{"compound": "Pb2Fe(CN)6", "space_group": "P-3", "method": "r2SCAN+rVV10 and r2SCAN", "frequency of the most intense IR-active phonon [cm-1]": 2072, "infrared intensity I_IR of the strongest IR-active phonon [km/mol]": 6034, "total IR intensity [km/mol]": 11000, "ω_LO,max [cm-1]": 2112}
{"compound": "Ti3Ir2NiAl3", "space_group": "P-62m", "method": "BEEF-vdW", "lowest zone-center optical phonon frequency (negative if imaginary) [cm-1]": 95.09}
{"compound": "orthorhombic VLi2Br4", "space_group": "Cmmm", "method": "r2SCAN+U", "phonon cut-off frequency ν_max [cm-1]": 321, "highest zone-centre LO frequency [cm-1]": 321, "arithmetic mean of the phonon frequencies [cm-1]": 147, "Debye temperature Θ_D based on the mean phonon frequency ⟨ω⟩ [K]": 282, "largest frequency gap in the phonon band structure [cm-1]": 11, "ZPE [meV atom⁻¹]": 27.3}
{"compound": "tetragonal U2RaO7", "space_group": "I41/amd", "method": "r2SCAN", "E_hull [meV atom⁻¹]": 0.0, "crystal binding energy relative to isolated atoms [eV atom⁻¹]": 6.59, "calculated density [g/cm3]": 8.59, "DFT+SOC formation energy [eV atom⁻¹]": -3.398}
{"compound": "tetragonal Ir5NiMg2B2 (110)", "space_group": "P4/mbm", "system": "a half-occupied layer of Ni termination above MgIr2", "method": "r2SCAN", "mean in-plane tensile surface stress [N/m]": 2.2}
{"compound": "geikielite (magnesium titanate)", "space_group": "R-3", "experimental value": "volume 10.25 Å³/atom (diffraction)", "method": "MS0", "volume per atom [Å^3/atom]": 10.3}
{"compound": "triclinic PtAgF6 (01-1)", "space_group": "P-1", "system": "F termination above F and 2 F", "method": "r2SCAN", "magnetization integrated within the sphere around each topmost Ag atom [μ_B]": 0.39}
{"compound": "orthorhombic Ga2SrB2O7", "space_group": "Cmcm", "system": "p-type transport", "method": "r2SCAN + SOC", "remark": "The holes are so heavy that they may hop rather than move in bands, which the calculation assumes", "S at carrier concentration 1e+18 cm⁻³ and T = 900 K [μV/K]": 857, "S at carrier concentration 1e+19 cm⁻³ and T = 900 K [μV/K]": 659, "S at carrier concentration 1e+20 cm⁻³ and T = 900 K [μV/K]": 460, "S at carrier concentration 1e+21 cm⁻³ and T = 900 K [μV/K]": 262}